Simulation summary

r2SCAN meta-GGA predicts that Sr2RhZn3Ga4 (P-4m2, No. 115) has a 400–700 nm absorption cross section per volume of a sphere in water in the small-particle limit of 21 μm²/μm³ and a 700–1350 nm absorption cross section per volume of a sphere in water in the small-particle limit of 4.3 μm²/μm³.
When GaAlO3 (alloy, R-3c) is measured, the band gap is 6.45 eV (film, XPS energy-loss onset). HSE06+D3(BJ) gives GaAlO3 (Cmc2_1, No. 36) a theoretical band gap of 5.0 eV.